DFT results

KLaTi2O6 in Imm2, orthorhombic | HSE06 | computed largest energy gap near the Fermi level: 3.445 eV | computed energy separation between the highest filled and lowest empty states: 3.445 eV
W2MoSe2Te4 in P-6m2, hexagonal, Se_Mo^0, calculated in a cell of 36 atoms | rVV10 | computed largest energy gap near the Fermi level: 0.255 eV | computed energy separation between the highest filled and lowest empty states: 0.000 eV
Ga2BN3 in Imm2, orthorhombic, Ga_B^0, calculated in a cell of 30 atoms | WC | computed largest energy gap near the Fermi level: 2.814 eV | computed energy separation between the highest filled and lowest empty states: 2.814 eV
3R beta-CuCNS in R3m, rhombohedral | LDA | computed largest energy gap near the Fermi level: 2.176 eV | computed energy separation between the highest filled and lowest empty states: 2.176 eV [experiment: band gap = 3.6 eV (beta, hexagonal (rhombohedral), powder, UV-visible absorption)]
TlSnCl3 in R3c, In substituting for Sn, 1 in 6 | r2SCAN (remark: doubtful: the moment doesn't fit the electron count, so bands are partly filled on this k-mesh) | computed largest energy gap near the Fermi level: 1.165 eV | computed energy separation between the highest filled and lowest empty states: 0.000 eV
Cs2IrOCl5 in Cmcm, orthorhombic | HSE06 | computed largest energy gap near the Fermi level: 2.757 eV | computed energy separation between the highest filled and lowest empty states: 2.757 eV | maximum site-projected spin moment: 0.872 μB
antifluorite lithium sulfide, H_i^0, calculated in a cell of 48 atoms | HSE06@PBE (remark: doubtful) | computed largest energy gap near the Fermi level: 1.904 eV